{"formula": "fluorite CdF2", "case": "-2.25% uniaxial strain along [111]", "measured": "unstrained CdF2 (Fm-3m): band gap = 7.8 eV (an indirect gap, at an unstated temperature)", "xc": "DD-r²SCANH", "theoretical electronic band gap [eV]": 7.42}
{"formula": "CaHOBr", "sg": "P63mc", "xc": "DD-PBE0", "theoretical electronic band gap [eV]": 7.09}
{"formula": "La2PbI2", "sg": "R-3m, #166", "case": "+1% biaxial strain in the (001) plane, other dimensions held", "xc": "HSE06+D3", "theoretical electronic band gap [eV]": 0.71}
{"formula": "Bi2SbO6", "sg": "C2/c, #15", "xc": "HSE06 hybrid DFT", "theoretical electronic band gap [eV]": 2.81}